{"compound": "amorphous silicon lanthanum yttrium oxynitride (La/(Si+La+Y) = 0.46, Y/(Si+La+Y) = 0.05, N/(N+O) = 0.27)", "method": "hybrid DFT (HSE06)", "remark": "a learned potential made the glass", "calculated E_g (with band tails) [eV]": 4.281}
{"compound": "orthorhombic V3CdO7", "space_group": "Pnma", "method": "r²SCAN+U", "E above hull [meV atom⁻¹]": 8, "mass density [g/cm³]": 4.45}
{"compound": "orthorhombic NiTbSi2", "space_group": "Cmcm", "method": "DFT (r2SCAN)", "reflectivity (450 nm) [%]": 46, "reflectivity (550 nm) [%]": 50, "reflectivity (633 nm) [%]": 49, "reflectivity (650 nm) [%]": 48}
{"compound": "BaGa2Te2Se2", "space_group": "Cccm", "method": "hybrid DFT (HSE06)", "calculated smallest valence-to-conduction band separation at the same k-point [eV]": 1.92, "calculated band gap with SOC [eV]": 1.69, "calculated direct band gap with SOC [eV]": 1.86}
{"compound": "β-In0.25Ga1.75O3/β-Al1.5In0.5O3 heterostructure, (−201) orientation, at the in-plane lattice constant of β-Al1.5In0.5O3", "method": "a dielectric-dependent hybrid+SOC", "remark": "this method failed a lab check: barrier for holes", "valence band step from the second layer to the first layer [eV]": 0.209}
{"compound": "triclinic Hg5AgO6", "space_group": "P-1", "method": "hybrid DFT (HSE06)", "calculated smallest valence-to-conduction band separation at the same k-point [eV]": 1.53, "calculated band gap with SOC [eV]": 1.37}
{"compound": "rhombohedral RuAg3Cl6", "space_group": "R-3m", "method": "r²SCAN+rVV10", "mass density [g/cm³]": 4.26, "energy relative to competing phases [meV atom⁻¹]": 96, "atomization energy per atom [eV per atom]": 3.04}
{"compound": "tetragonal ZnIr2Fe", "space_group": "P4/mmm", "method": "DFT (r2SCAN)", "remark": "metallic, and in good metals electrons carry most of the heat", "bulk/shear modulus ratio": 2.30, "longitudinal speed of sound [km/s]": 5.01, "shear sound velocity [km/s]": 2.63, "Debye-averaged speed of sound [km/s]": 2.94, "θ_D [K]": 368, "amorphous limit of the lattice thermal conductivity [W/(m K)]": 1.0}
{"compound": "rhombohedral COS", "space_group": "R3m", "system": "+1% biaxial strain in the (10-10) plane", "method": "HSE06+BSE", "E_B of the lowest-lying direct exciton [eV]": 4.235, "E_opt (first bright exciton) [eV]": 4.874}
{"compound": "rhombohedral Pb3MgS2Se2", "space_group": "R-3m", "method": "DFT-LDA", "remark": "doubtful: the gap is so narrow that the bands may be crossed or inverted", "calculated electronic band gap [eV]": 0.14}
{"compound": "PbFCl-type NdSF", "system": "sulfur vacancy (V_S)", "method": "r²SCAN with HSE06 band edges", "remark": "further charges may be stable", "no-phonon line energy for hole trapping by the defect in charge state +1 [eV]": 1.97, "Franck-Condon shift d_FC for capture of a hole by a center of charge +1 [eV]": 0.67, "mean phonon energy ħω for hole capture at q = +1 [meV]": 25, "Huang–Rhys factor S (lower bound, hole capture, q = +1)": 26.5, "classical barrier height E_b for nonradiative h⁺ capture at q = +1 [eV]": 0.63, "emission peak energy for radiative hole capture in charge state +1 [eV]": 1.30}
{"compound": "monoclinic C13H12ClN3O3", "space_group": "Cc", "method": "r²SCAN+rVV10", "energy spacing of the two uppermost valence bands [eV]": 0.00}
{"compound": "P-3m1 Ta2C(0001) on P63mc GaN(10-10)", "method": "r²SCAN+rVV10", "closest atomic contact across the interface [angstrom]": 2.10, "interface dipole Δ [eV]": 0.567}
{"compound": "tetragonal InRh3Sc2", "space_group": "P4/mmm", "method": "DFT (r2SCAN)", "real permittivity ε′ at 633 nm": -2.1, "imaginary part of the relative permittivity at 633 nm": 14}
{"compound": "orthorhombic InGaN2", "space_group": "Pmn2_1", "method": "TPSSh", "calculated smallest direct gap [eV]": 0.909, "observed": "In0.5Ga0.5N (alloy, wurtzite, P63mc): band gap 1.75 eV (film, 295 K, optical absorption)"}
{"compound": "B20 NiSi", "system": "-1.2% uniaxial strain along [001]", "method": "DFT (PBEsol)", "remark": "without LO-TO splitting", "maximum zone-center phonon frequency (no LO-TO splitting) [cm^-1]": 389, "observed": "NiSi (Pnma): highest zone-centre phonon 398 cm⁻¹ (film, Raman scattering at room temperature)"}
{"compound": "rhombohedral Zn3YRb2F12", "space_group": "R-3m", "method": "DFT (r2SCAN)", "closest Zn–F contact distance [angstrom]": 1.93, "closest Y–F contact distance [angstrom]": 2.18, "closest Rb–F contact distance [angstrom]": 3.13}
{"compound": "trigonal Al3La9O2", "space_group": "P-3m1", "method": "DFT (r2SCAN)", "wavelength at the reflectance minimum [nm]": 560, "reflectance at the dip [%]": 59}
{"compound": "cubic AlCrV6", "space_group": "Pm-3", "method": "DFT (r2SCAN)", "calculated electronic band gap [eV]": 0.00}
{"compound": "rhombohedral YGd3O6", "space_group": "R-3", "method": "hybrid DFT (HSE06)", "calculated smallest valence-to-conduction band separation at the same k-point [eV]": 5.52}
{"compound": "triclinic UCuF6", "space_group": "P-1", "method": "r²SCAN+U", "Cu-site V_zz [×10²¹ V/m²]": -19.3, "η of the EFG at Cu": 0.13, "magnitude of the Cu quadrupole coupling constant [MHz]": 103, "highest pure quadrupole resonance frequency of copper [MHz]": 51.4}
{"compound": "tetragonal AuIrZr2", "space_group": "P4/mmm", "method": "DFT (r2SCAN)", "total spin moment (SOC included) [μB per formula unit]": 0.29}
{"compound": "gray tin (Sn)", "system": "+1.2% biaxial strain in the (001) plane", "method": "hybrid DFT (HSE06)", "remark": "doubtful", "calculated smallest direct gap [eV]": 0.209, "observed": "unstrained Sn (α, Fd-3m): band gap 0.0 eV (0 K)"}
{"compound": "tetragonal AlGaAg2S4", "space_group": "I-4", "system": "silver antisite on the gallium site (Ag_Ga)", "method": "hybrid DFT (HSE06)", "ε(1+/0) − E_v [eV]": 0.12, "E_c − ε(1+/0) [eV]": 2.59, "ε(0/1−) − E_v [eV]": 0.75, "E_c − ε(0/1−) [eV]": 1.96, "ε(1−/2−) − E_v [eV]": 1.38, "E_c − ε(1−/2−) [eV]": 1.33}
{"compound": "rhombohedral Bi2FeSrO6", "space_group": "R3", "method": "MS1", "maximum local spin moment [Bohr magnetons]": 4.042}
{"compound": "orthorhombic BaP4Te2", "space_group": "Pnma", "system": "tellurium vacancy (V_Te), site 4c at 0.44 0.25 0.44", "method": "r²SCAN+rVV10 with HSE06 band edges", "no-phonon line energy for hole trapping by the defect in charge state -2 [eV]": 1.24, "Franck-Condon shift d_FC for capture of a hole by a center of charge -2 [eV]": 0.49, "mean phonon energy ħω for hole capture at q = -2 [meV]": 17, "Huang–Rhys factor S (lower bound, hole capture, q = -2)": 29.1, "classical barrier height E_b for nonradiative h⁺ capture at q = -2 [eV]": 0.29, "emission peak energy for radiative hole capture in charge state -2 [eV]": 0.75}
{"compound": "Ba2Nd2Fe4O11", "space_group": "Cmmm", "method": "r²SCAN+U", "elastic stiffness C11 [GPa]": 265, "elastic stiffness C12 [GPa]": 97.8, "elastic stiffness C13 [GPa]": 133, "elastic stiffness C22 [GPa]": 256, "elastic stiffness C23 [GPa]": 97.2, "elastic stiffness C33 [GPa]": 257}
{"compound": "vaterite-type GdBO3", "space_group": "C2/c", "system": "at 600 K", "method": "DFT (r2SCAN)", "frequency ω at which the normalized cumulative κ_L reaches 50% [cm^-1]": 60, "frequency ω at which the normalized cumulative κ_L reaches 90% [cm^-1]": 159}
{"compound": "Cs2U3PuO12", "space_group": "R-3m", "method": "DFT (r2SCAN)", "magnitude of the spin contribution to the plutonium magnetic moment in the presence of SOC [Bohr magnetons]": 3.32, "total spin moment (SOC included) [μB per formula unit]": 3.80}
{"compound": "orthorhombic Ga2Li2GeS6", "space_group": "Fdd2", "method": "DFT (r2SCAN)", "Li-site V_zz [×10²¹ V/m²]": 0.139, "η of the EFG at Li": 0.75, "magnitude of the Li quadrupole coupling constant [MHz]": 0.134, "highest pure quadrupole resonance frequency of lithium [MHz]": 0.073, "Ga-site V_zz [×10²¹ V/m²]": 3.35, "η of the EFG at Ga": 0.93}
{"compound": "Ta2Mo", "space_group": "I4/mmm", "system": "(110) surface", "method": "DFT (r2SCAN)", "surface energy per unit area [J m-2]": 2.72}
{"compound": "trigonal Ga4Au9Ag2", "space_group": "P-3m1", "method": "DFT (r2SCAN)", "heat of formation [eV per atom]": -0.07}